Computed values

Crystal  Space group  System  Functional  Remark  Result  observed
ZrSnS3  Pnma  -  BLYP  it relaxed far from the starting structure; the highest polar mode's  TO phonon at Γ 304 cm⁻¹  -
Ba4MnGa2S6F4  Cmce  at T = 300 K  r2SCAN  -  lattice thermal conductivity within one 100 nm grain (a) 0.93 W/(m K); lattice thermal conductivity within one 100 nm grain (b) 1.6 W/(m K); lattice thermal conductivity within one 100 nm grain (c) 1.3 W/(m K)  -
Ba2Rh3  P-3m1  -  r²SCAN+rVV10  -  unscreened plasma energy of free electrons 2.67 eV; least unscreened plasma energy over polarisations 1.31 eV; lowest plasmon 6.94 eV; plasmonic quality −ε1/ε2 at 633 nm 0.41; sunlight absorbed by an opaque piece 43 %  -
CaAl2Si2-type BaCd2As2  P-3m1  -  r²SCAN+rVV10  -  mean Bader charge (Ba) 1.33 e; mean Bader charge (Cd) 0.49 e; mean Bader charge (As) -1.15 e  -
La2YMg3Ir2Pt  Amm2  -  r2SCAN  metallic, and in good metals electrons carry most of the heat  bulk over shear modulus 2.59; longitudinal sound speed 3.90 km/s; transverse sound speed 1.97 km/s; mean sound speed 2.21 km/s; Debye temperature 235 K; minimum lattice thermal conductivity 0.56 W/(m K)  -
zinc-blende ZnSe  F-43m  Li on Zn's site next to N on Se's site  HSE06  the host may rearrange around Li_Zn–N_Se(+1)  net spin moment (charge +1) 1 μB  -
Y2HfZrP4  P2/m  -  r2SCAN  -  resistivity times mean free path along worst axis 16.0 ×10⁻¹⁶ Ω m²  -
C30H12F6N2O2S4  P-1  -  r²SCAN+rVV10  -  mean Bader charge (C) 0.22 e; mean Bader charge (H) 0.10 e; mean Bader charge (O) -1.17 e; mean Bader charge (N) -1.26 e; mean Bader charge (S) 0.30 e; mean Bader charge (F) -0.68 e  -
La2YbH8  Immm  -  r2SCAN  -  net magnetic moment 0.01 μB per atom  -
BaNb2O6  Pmma  -0.8% (010) biaxial strain  r2SCAN  -  volume 13.9 Å³ per atom  unstrained BaNb2O6 (P21/c): volume 13.86 Å³/atom (diffraction)
SrTi(AsO4)2  C2/m  hole-type charge carriers  HSE06 + SOC  -  Seebeck coefficient at 600 K (doping 1e+18 per cm³) 772 μV/K; Seebeck coefficient at 600 K (doping 1e+19 per cm³) 573 μV/K; Seebeck coefficient at 600 K (doping 1e+20 per cm³) 375 μV/K; Seebeck coefficient at 600 K (doping 1e+21 per cm³) 180 μV/K  -
Fr2Li2SiO4  P-1  -  HSE06  -  calculated least direct gap 4.81 eV; calculated band gap with spin-orbit coupling 4.66 eV; calculated least direct gap with spin-orbit coupling 4.79 eV  -
Na2ReBr6  R-3  -  r²SCAN+rVV10  -  sizes of spin moments (with spin-orbit coupling, Re) 1.94 μB  -
Th3P4-type Hf3N4  -  -  r2SCAN  -  bulk modulus 216 GPa  bulk modulus 227 GPa (powder, compression measurements)
Nb2SiTe4  P2_1/c  interstitial H atom, under the most favorable growth conditions for the defect  r²SCAN+rVV10 with HSE06 band edges  -  formation energy with Fermi level in mid gap 1.47 eV  -
MgCN2  R-3m  Ca on the Mg site, on 1 of 16 sublattice sites  HSE06  -  calculated widest gap near the Fermi level 5.061 eV; calculated gap between filled and empty levels 5.061 eV  -
RaSn  Cmcm  (010) slab  r2SCAN  -  work function 1.75 eV  -
RbPaV2O7  P4/mmm  -  r2SCAN  -  formation energy -2.91 eV per atom  -
AgCr2BiF8  I422  -  LDA  -  net magnetic moment 0.67 μB per atom  -
MnCoSn  Pmmn  -  r2SCAN  -  electrons per atom (filled shells, Sn 5p) 3.1; band centre from the Fermi level (filled shells, Sn 5p) -3.76 eV  -
BaAg2Bi2O6  C2/m  -  HSE06  -  calculated band gap with spin-orbit coupling 0.00 eV  -
FrNpSe2  P6_3/mmc  -  r²SCAN+rVV10  -  electron mass (in the ab plane) 0.43 m_e; electron mass (along c) 1.2 m_e  -
Bi2CuZrS5  Cmc21  -  r²SCAN+rVV10  -  electrons per atom (filled shells, Bi 6s) 1.9; band centre from the Fermi level (filled shells, Bi 6s) -11.44 eV; electrons per atom (filled shells, Bi 6p) 2.3; electrons per atom (filled shells, Cu 3d) 9.6; band centre from the Fermi level (filled shells, Cu 3d) -3.15 eV; electrons per atom (filled shells, Zr 4d) 2.7  -
α-eucryptite (LiAlSiO4)  R3  -  r2SCAN  -  static dielectric constant 5.2  LiAlSiO4 (β-eucryptite): static permittivity 5.5 (ceramic, 99% dense, sintered with 3% Li2O-GeO2 glass)
non-crystalline Hf0.6Cu0.4  -  -  r2SCAN  a learned potential made the glass; not converged  thermopower at 300 K 4.3 μV/K  -
Zr7In3  C2/m  -  r2SCAN  metallic, and in good metals electrons carry most of the heat  bulk over shear modulus 2.40; longitudinal sound speed 4.56 km/s; transverse sound speed 2.36 km/s; mean sound speed 2.64 km/s; Debye temperature 280 K; minimum lattice thermal conductivity 0.65 W/(m K)  -
TlCuScSe3  P21/m  -  r²SCAN+rVV10  -  field gradient Vzz (Tl) -3.89 ×10²¹ V/m²; field gradient's asymmetry (Tl) 0.85; field gradient Vzz (Cu) -3.84 ×10²¹ V/m²; field gradient's asymmetry (Cu) 0.71; quadrupole coupling size (Cu) 20.4 MHz; highest NQR line (Cu) 11.1 MHz  -
RuP2(010)/RbI(110) stack  -  -  r²SCAN+rVV10  -  work of separation 0.51 J/m²; shortest distance across 3.05 Å; interface dipole 1.33 eV  -
YTi2Ge4  Immm  with the lattice vectors of YSc2Ge4  HISS+SOC  -  calculated band gap 0.00 eV  -
Cs2UO2Cl4  C2/m  -  r²SCAN+rVV10  -  energy above hull 0.0 meV/atom; cohesive energy 4.65 eV/atom; density 4.41 g/cm³; formation energy with spin-orbit coupling -2.605 eV/atom  -
DyNi10Si2  P4/nmm  -  r2SCAN  -  plasma frequency 2.42 eV; rms Fermi velocity 1.88 ×10⁵ m/s; resistivity times mean free path 18.0 ×10⁻¹⁶ Ω m²; lowest plasma frequency 2.04 eV; highest plasma frequency 2.60 eV; resistivity times mean free path along best axis 16.5 ×10⁻¹⁶ Ω m²  -
RbPd2Te3  R-3m  -  HSE06  -  calculated least direct gap 0.57 eV  -